According to r2SCAN, rhombohedral La2Zn17 [No. 166] has a volume of 16.3 Å³/atom. Experimentally, it has a volume of 16.89 Å³/atom (diffraction).

According to r2SCAN+rVV10, orthorhombic Y2InAs [No. 63] has a reflectance (450 nm) of 38 %, a reflectance (550 nm) of 36 %, a reflectance (633 nm) of 42 % and a reflectance (650 nm) of 42 %.

According to r2SCAN, Ca2Al3GaTe8 [Pm] has a mean electronic relative permittivity of 7.296 and a long-wavelength refractive index (mean over directions) of 2.701.

According to HSE06, tetragonal CuGaSiSe4 [No. 82] has a computed least direct gap of 2.66 eV, a density of 4.80 g/cm³ and an energy above competing phases of 18 meV/atom. When CuGaSiSe4 (tetragonal) is measured, the density is 4.71 g/cm³ (calculated from X-ray cell).

At the HSE06 level, tetragonal Ag2ZnSiSe4 [No. 82] shows a computed least direct gap of 1.98 eV.

According to r2SCAN, hexagonal Sr2Mg6Ga3 [No. 189] has a states at the Fermi level of 0.57 per eV per atom.

At the r2SCAN level, tetragonal La5Ni2Ga [No. 140] shows a plasma frequency of 1.99 eV, a rms Fermi velocity of 2.41 ×10⁵ m/s, a resistivity times mean free path of 33.2 ×10⁻¹⁶ Ω m², a lowest plasma frequency of 1.93 eV, a highest plasma frequency of 2.03 eV and a resistivity times mean free path along best axis of 32.1 ×10⁻¹⁶ Ω m².

According to HSE06, the (010) surface of C30H28CuN8O6S2 [P-1] (ending in 2 H over 2 C, from the bulk band edges) has a surface electron affinity of 3.80 eV.

At the r2SCAN level, half-Heusler LiCaP [No. 216] shows a formation energy of -1.11 eV/atom.

At the r2SCAN+D4 level, orthorhombic Ba2MgO3 [No. 71] (remark: doubtful) shows a hole mass (harmonic mean over directions) of 1.607 m_e.

According to r2SCAN+rVV10, silica(101) (I-42d)/CaMg2Sb2(10-11) has a shortest distance across of 2.02 Å.

At the TPSS level, B4PAs2Sb [Cm] shows a hole mass (harmonic mean over directions) of 0.247 m_e.